| Compound | Space group | System | Theory | Remark | Result | experiment |
|---|---|---|---|---|---|---|
| S4 Sn1 Te1 | C2/m | - | r2SCAN+rVV10 | - | electron affinity of the monolayer 5.11 eV; single-layer thickness (outermost atoms, center to center) 3.05 Å; interlayer d-spacing of the bulk 5.96 Å; closest interlayer contact distance 3.65 Å | - |
| CaC6 | R-3m | - | r²SCAN | - | rms atomic displacement of calcium per Cartesian direction at 298 K 0.115 Å; rms atomic displacement of carbon per Cartesian direction at 298 K 0.066 Å | - |
| Hf1 Mn2 O8 W1 | Cmmm | - | r2SCAN+U | - | V/N 11.5 Å3/atom | - |
| Mo4 O15 Y2 | P2_1/c | - | LDA | - | calculated VBM–CBM gap 3.35 eV | band gap = 3.5 eV (monoclinic, powder, UV-vis diffuse reflectance) |
| W4Mo3 | R-3m | - | HSE06 | doubtful: it includes the strain energy of another functional's geometry | formation energy 0.00 eV atom⁻¹ | - |
| AlGaN2 (000-1) covered by titanium disilicide | - | - | r2SCAN with HSE06 band edges | this method failed its lab check | ΦBn 1.34 eV; ΦBp 2.84 eV | - |
| amorphous Si35.6Al1.9O39.4N23.1 | - | - | r2SCAN+rVV10 | a learned potential made the glass; this method failed its lab check; its conductivities tend to be low | harmonic (Allen-Feldman) thermal conductivity at 100 K 0.429 W/mK; harmonic (Allen-Feldman) thermal conductivity at 150 K 0.641 W/mK; harmonic (Allen-Feldman) thermal conductivity at 200 K 0.797 W/mK; harmonic (Allen-Feldman) thermal conductivity at 250 K 0.913 W/mK; harmonic (Allen-Feldman) thermal conductivity at 400 K 1.12 W/mK; harmonic (Allen-Feldman) thermal conductivity at 500 K 1.20 W/mK | - |
| Be8 Co2 Mg1 Si1 | P3m1 | - | r²SCAN | - | net magnetic moment μ 0.00 μ_B/atom | - |
| F6 Li1 Np1 Tl1 | P-31c | - | HSE06 | - | calculated VBM–CBM gap 4.17 eV | - |
| Al8 Co2 Fe1 | Immm | - | EAM (force field) | not the ground state; doubtful: it relaxed to a cell whose proportions differ from the given one's by over 8% | lowest Γ-point phonon frequency excluding acoustic modes (imaginary reported as negative) 83.03 cm-1 | - |
| As1 Ca4 O1 P1 | I4mm | - | r²SCAN | - | 11 component of the elastic stiffness tensor in Voigt notation 143 GPa; 12 component of the elastic stiffness tensor in Voigt notation 22.7 GPa; 13 component of the elastic stiffness tensor in Voigt notation 31.4 GPa; 33 component of the elastic stiffness tensor in Voigt notation 114 GPa; 44 component of the elastic stiffness tensor in Voigt notation 42.7 GPa; 66 component of the elastic stiffness tensor in Voigt notation 43.0 GPa | - |
| Be1 O7 Si2 Sr2 | P-42_1m | - | r²SCAN | - | elastic shear modulus 63 GPa; modulus of elasticity 160 GPa | - |
| Mn2 O8 Sn1 Sr2 | C2/m | - | r2SCAN+U | - | 46 component of the elastic stiffness tensor in Voigt notation 5.6 GPa | - |
| Au2 Se4 Sn1 Sr1 | I222 | V_Au center, under the most favorable growth conditions for the defect | r2SCAN+rVV10 with HSE06 band edges | - | defect formation energy at mid-gap -0.18 eV | - |
| C5 Fe1 Te5 | C2/c | - | r2SCAN+rVV10 | - | harmonic mean of the directional hole effective masses 0.600 m0 | - |
| copper indium sulfide (101) with a tin (110) overlayer | - | - | r2SCAN+rVV10 | - | minimum interfacial distance 2.53 Å; interface dipole -0.714 eV | - |
| R-3 ZnGeO3(0001) on R-3c CaCO3(0001) | - | - | r2SCAN+rVV10 with HSE06 band edges | - | valence band offset (ZnGeO3 relative to CaCO3) 0.12 eV; conduction band offset (ZnGeO3 relative to CaCO3) -2.55 eV | - |
| Ga2 La1 Pt5 | Immm | - | r²SCAN | - | imaginary part of the dielectric constant due to interband transitions at 3 eV 14; imaginary part of the dielectric constant due to interband transitions at 5 eV 7.0 | - |
| Ca1 F8 Li1 U1 | I-4 | - | r2SCAN+U | - | calculated minimum direct band gap 1.77 eV; calculated band gap with SOC 1.57 eV | - |
| Ag1 Cl8 Cs1 Ga2 | P-3 | - | r2SCAN+rVV10 | - | distance to the convex hull 0.0 meV per atom; atomization energy per atom 3.23 eV atom⁻¹; density 3.39 g/cm3 | - |
| terbium monotelluride (100) with a titanium disilicide (010) (Cmcm) overlayer | - | - | r2SCAN+rVV10 | - | minimum interfacial distance 2.78 Å | - |
| Cr5 Fe1 Nb6 | Immm | - | r²SCAN | - | average Bader volume of Nb 15.5 Å^3; average Bader volume of Cr 13.8 Å^3; average Bader volume of Fe 15.2 Å^3 | - |
| Ag3CuS2 | I41/amd | - | r²SCAN | - | formation energy -0.13 eV atom⁻¹ | - |
| calcium uranate(01-12) surface | R-3m | - | r2SCAN+rVV10 | - | VBM depth below vacuum 6.85 eV | - |